{"formula": "rankinite (tricalcium disilicate)", "case": "inner-shell 1s electrons of O atoms, reference: IrO2, in space group 136", "xc": "r²SCAN", "VBM-referenced binding energy (BE) [eV]": 528.64, "core-electron binding energy shift (ΔCEBE) [eV]": -1.36, "initial-state term of the binding energy shift ΔEB [eV]": -3.99, "screening contribution to the core-level shift [eV]": 2.64}
{"formula": "Mg2Mn3Mo5N10", "sg": "R3m, no. 160", "xc": "r²SCAN", "maximum magnetic moment on an individual atom [μ_B]": 3.95, "volume magnetization μ0M [T]": 0.00, "magnetic energy difference ΔE = E_other − EFM (lowest-energy other order) [meV per magnetic atom]": -159}
{"formula": "GdBN2", "sg": "R-3c, no. 167", "xc": "r²SCAN", "formation energy from the elements [eV per atom]": -1.59}
{"formula": "Zn5S3F4", "sg": "P21212, no. 18", "xc": "HSE06", "computed energy band gap [eV]": 2.85}
{"formula": "BaThP2", "sg": "R-3m, no. 166", "xc": "r²SCAN", "elastic shear modulus [GPa]": 41, "Young's modulus E [GPa]": 101}
{"formula": "Tl3Cu2Br2Cl5", "sg": "I4/mmm, no. 139", "xc": "r²SCAN+U+rVV10", "DOS at the Fermi level [per eV per atom]": 0.16}
{"formula": "HfVSn", "sg": "P4/nmm, no. 129", "xc": "r²SCAN", "V quadrupolar coupling constant CQ (absolute value) [MHz]": 0.624, "maximum vanadium nuclear quadrupole resonance (NQR) frequency [MHz]": 0.134, "Vzz at the Sn nucleus [×10²¹ V/m²]": -1.26, "(Vxx − Vyy)/Vzz at the Sn site": 0.00}
{"formula": "CaTaNbO6", "sg": "Cm", "xc": "AM05", "remark": "doubtful", "direction-averaged hole mass mh (harmonic mean) [m₀]": 1.404}
{"formula": "C2H3Cd2N3O5S", "sg": "C2/c, no. 15", "xc": "r²SCAN+rVV10", "4d orbital population per Cd atom (occupied states)": 10, "VBM-referenced center of mass of the occupied Cd 4d partial DOS [eV]": -5.92, "2p orbital population per C atom (occupied states)": 2.5, "VBM-referenced center of mass of the occupied C 2p partial DOS [eV]": -4.81, "2p orbital population per O atom (occupied states)": 5.0, "VBM-referenced center of mass of the occupied O 2p partial DOS [eV]": -2.99}
{"formula": "β-GaSe", "sg": "P63/mmc", "case": "O on Se's site, in the growth that favours it most", "xc": "r²SCAN+rVV10 with HSE06 band edges", "energy of defect formation with the Fermi level at the gap centre [eV]": 0.93}
{"formula": "Ti2PTe", "sg": "R3m", "xc": "r²SCAN", "5p orbital population per Te atom (occupied states)": 4.4, "band center ε_5p − EF of occupied Te states [eV]": -4.36}
{"formula": "KNa2InCl4", "sg": "P2/m", "xc": "r²SCAN+rVV10", "VBM-referenced center of mass of the occupied Cl 3p partial DOS [eV]": -2.54}
{"formula": "diamond (carbon)", "case": "substitutional indium impurity", "xc": "DD-RSH-CAM", "trap level Et − Ev (0/+) [eV]": 0.99, "trap depth Ec − Et (0/+) [eV]": 4.59, "trap level Et − Ev (-/0) [eV]": 1.83, "trap depth Ec − Et (-/0) [eV]": 3.75}
{"formula": "Ti3Te2", "sg": "I4/mmm", "xc": "r²SCAN+rVV10", "net spin moment [μB/atom]": 0.00}
{"formula": "AlGa3N4", "sg": "I-42m, no. 121", "xc": "r²SCAN", "computed smallest direct gap [eV]": 2.804, "measured": "AlGa3N4 (alloy, P63mc): band gap = 3.95 eV (film, 106 nm, 300 K, spectroscopic ellipsometry)"}
{"formula": "LiPbInBr4", "sg": "P21/m, no. 11", "xc": "r²SCAN+rVV10", "closest Li–Br contact distance [Å]": 2.45, "closest Pb–Br contact distance [Å]": 3.04, "closest In–Br contact distance [Å]": 3.14}